Simulation summary

Al2Mg2O5 (Cm) | r2SCAN | mean atomic volume 9.3 A^3/atom
TaNb6 (I4/mmm) | PBEsol | mean atomic volume 17.5 A^3/atom
Hf2AsTe2 (R-3m) | r²SCAN+rVV10 | mean atomic volume 25.8 A^3/atom
Cu4NiPt5 (P4/mmm) | PET-OMat-S (machine-learned potential) | mean atomic volume 13.7 A^3/atom
Co4Ge12Ho7In (P4/m) | r2SCAN | mean atomic volume 18.3 A^3/atom [experiment: volume 18.57 Å³/atom (293 K, diffraction)]
Cs2I4InK (P2/m) | r²SCAN+rVV10 | mean atomic volume 48.8 A^3/atom
As4ClKO6 (P6/mmm) | PBEsol | mean atomic volume 17.8 A^3/atom [experiment: volume 17.68 Å³/atom (diffraction)]
2H-S2Ta, uniaxial [1-100] strain of -1.2% | r²SCAN+D3(BJ) | mean atomic volume 19.1 A^3/atom [experiment: unstrained S2Ta (P63/mmc): volume 19.18 Å³/atom (diffraction)]
CaF12Rb4Zn3 (Im-3m) | r2SCAN | mean atomic volume 14.7 A^3/atom
Cs2F6LiN (Fm-3m), pressurized to 9 GPa | PET-OMat-S (machine-learned potential) | mean atomic volume 13.4 A^3/atom
Fe4Ge4Sc2Zr (Immm) | r2SCAN | mean atomic volume 15.8 A^3/atom
Cs2MgGeO4 (Pc) | r2SCAN | mean atomic volume 18.4 A^3/atom
F8InNp2 (C2/m) | r2SCAN | mean atomic volume 15.8 A^3/atom
AgNi2Sn (P63/mmc) | HSEsol | mean atomic volume 14.7 A^3/atom
Ca2Cu2O2S2Zn (I4/mmm), (100) in-plane biaxial strain of -3% | r2SCAN | mean atomic volume 14.0 A^3/atom
AgLi4Np3Se8 (R-3m) | r2SCAN | mean atomic volume 23.4 A^3/atom